First-principles data

When orthorhombic BaSrMgS3 [#62] is calculated with r2SCAN+rVV10, the E_above_hull is 32 meV atom⁻¹, the cohesion energy is 4.72 eV per atom and the density is 3.69 g/cc.
We ran r2SCAN+rVV10 on orthorhombic Ba2FeS3 [#62] and found that its E_above_hull is 10 meV atom⁻¹, its cohesion energy is 4.94 eV per atom and its density is 4.50 g/cc.
We ran r²SCAN on triclinic Ba2As6O11 [#2] and found that its E_above_hull is 0.0 meV atom⁻¹, its cohesion energy is 4.56 eV per atom and its density is 4.65 g/cc.
We ran r²SCAN on α-NaCuPO4 and found that its E_above_hull is 6 meV atom⁻¹, its cohesion energy is 4.79 eV per atom and its density is 3.63 g/cc.
We ran r2SCAN+U on triclinic Mg9Fe3Al8Si12O48 [#1] and found that its E_above_hull is 16 meV atom⁻¹ and its density is 3.76 g/cc.
When tetragonal Sr2ZnIrO6 [#87] is calculated with r²SCAN, the E_above_hull is 0.0 meV atom⁻¹, the cohesion energy is 4.93 eV per atom, the density is 7.11 g/cc and the ΔH_f (incl. SOC) is -2.017 eV per atom.
When SrPuO3 [Imma] is calculated with r²SCAN, the E_above_hull is 42 meV atom⁻¹, the cohesion energy is 6.03 eV per atom, the density is 7.97 g/cc and the ΔH_f (incl. SOC) is -3.354 eV per atom.
We ran r²SCAN on CsCuRuF6 [C2/c] and found that its E_above_hull is 26 meV atom⁻¹, its cohesion energy is 3.97 eV per atom and its density is 4.75 g/cc.
When monoclinic TlPuV2O8 [#12] is calculated with r²SCAN, the E_above_hull is 43 meV atom⁻¹, the cohesion energy is 5.59 eV per atom, the density is 5.21 g/cc and the ΔH_f (incl. SOC) is -2.478 eV per atom.
We ran r2SCAN+U on triclinic CaCrO3 [#2] and found that its E_above_hull is 56 meV atom⁻¹ and its density is 4.44 g/cc.
We ran r2SCAN+rVV10 on rhombohedral Li4Y3PuTe8 [#166] and found that its E_above_hull is 2 meV atom⁻¹, its cohesion energy is 4.18 eV per atom, its density is 5.63 g/cc and its ΔH_f (incl. SOC) is -1.466 eV per atom.
When triclinic In2USnBr8 [#2] is calculated with r2SCAN+U, the E_above_hull is 65 meV atom⁻¹ and the density is 4.40 g/cc.
We ran r²SCAN on orthorhombic Sr(HF2)2 [#70] and found that its E_above_hull is 0.0 meV atom⁻¹, its cohesion energy is 4.23 eV per atom and its density is 3.19 g/cc.
When orthorhombic Cs3CoO4 [#62] is calculated with r2SCAN+U, the E_above_hull is 37 meV atom⁻¹ and the density is 4.87 g/cc.
We ran r²SCAN on KFeVS3 [P21/m] and found that its E_above_hull is 18 meV atom⁻¹, its cohesion energy is 4.30 eV per atom and its density is 3.22 g/cc.
When monoclinic Zn3Po2Se [#9] is calculated with r2SCAN+rVV10, the E_above_hull is 23 meV atom⁻¹, the cohesion energy is 2.54 eV per atom, the density is 6.88 g/cc and the ΔH_f (incl. SOC) is -0.364 eV per atom.
When Mg4NCl5 [C2/m] is calculated with r2SCAN+rVV10, the E_above_hull is 32 meV atom⁻¹, the cohesion energy is 3.75 eV per atom and the density is 2.63 g/cc.
When trigonal Ba3SrFe2O9 [#164] is calculated with r2SCAN+U, the E_above_hull is 86 meV atom⁻¹ and the density is 5.99 g/cc.
When monoclinic NaDyNiWO6 [#4] is calculated with r2SCAN+U (remark: 4f levels left out), the E_above_hull is 2 meV atom⁻¹, the density is 7.70 g/cc and the total moment (4f moments not included) is 0.00 μB per formula unit.
We ran r²SCAN on cubic BaSrMgWO6 [#216] and found that its E_above_hull is 11 meV atom⁻¹, its cohesion energy is 6.06 eV per atom, its density is 6.82 g/cc and its ΔH_f (incl. SOC) is -2.998 eV per atom.
When monoclinic Rb3PrPm2Te6 [#12] is calculated with r2SCAN+rVV10 (remark: 4f levels left out), the E_above_hull is 0.0 meV atom⁻¹, the density is 5.19 g/cc and the ΔH_f (incl. SOC) is -1.658 eV per atom.
We ran r2SCAN+rVV10 on monoclinic Rb3La2BiSe6 [#12] and found that its E_above_hull is 2 meV atom⁻¹, its cohesion energy is 4.17 eV per atom, its density is 5.11 g/cc and its ΔH_f (incl. SOC) is -1.669 eV per atom.
We ran r²SCAN on monoclinic K2CdPH [#11] and found that its E_above_hull is 2 meV atom⁻¹, its cohesion energy is 2.10 eV per atom and its density is 3.05 g/cc.
When trigonal SrCaNiF6 [#163] is calculated with r2SCAN+U, the E_above_hull is 71 meV atom⁻¹ and the density is 3.62 g/cc.
We ran r²SCAN on orthorhombic NaMnS2 [#31] and found that its E_above_hull is 0.0 meV atom⁻¹, its cohesion energy is 3.70 eV per atom and its density is 3.10 g/cc.
We ran r²SCAN on Ca8P5H [I-4] and found that its E_above_hull is 47 meV atom⁻¹, its cohesion energy is 3.81 eV per atom and its density is 2.41 g/cc.
In experiments on TlOF (cubic, I213), the density is 9.9 g/cm³. We ran r²SCAN on orthorhombic TlOF [#62] and found that its E_above_hull is 0.0 meV atom⁻¹, its cohesion energy is 3.33 eV per atom, its density is 9.86 g/cc and its ΔH_f (incl. SOC) is -1.357 eV per atom.
We ran r2SCAN+rVV10 on Ga5I4Br [I4] and found that its E_above_hull is 120 meV atom⁻¹, its cohesion energy is 2.55 eV per atom, its density is 4.65 g/cc and its ΔH_f (incl. SOC) is -0.294 eV per atom.
We ran r2SCAN+U on Cu2Mn3Cr(PO4)6 [P1] and found that its E_above_hull is 47 meV atom⁻¹ and its density is 3.63 g/cc.
We ran r2SCAN+rVV10 on tetragonal Sr5Te4S [#139] and found that its E_above_hull is 44 meV atom⁻¹, its cohesion energy is 4.37 eV per atom, its density is 4.63 g/cc and its ΔH_f (incl. SOC) is -2.079 eV per atom.
When K2SrNpO4 [P2/m] is calculated with r2SCAN+U, the E_above_hull is 2 meV atom⁻¹ and the density is 5.51 g/cc.
We ran r²SCAN on tetragonal PuBrF [#129] (remark: One compound that might be among its lowest competing phases, Pu3Br7 (from Alexandria, space group P6_3mc, with 20 atoms in its primitive cell), went uncalculated, so the energy above the hull may be too low) and found that its E_above_hull is 5 meV atom⁻¹.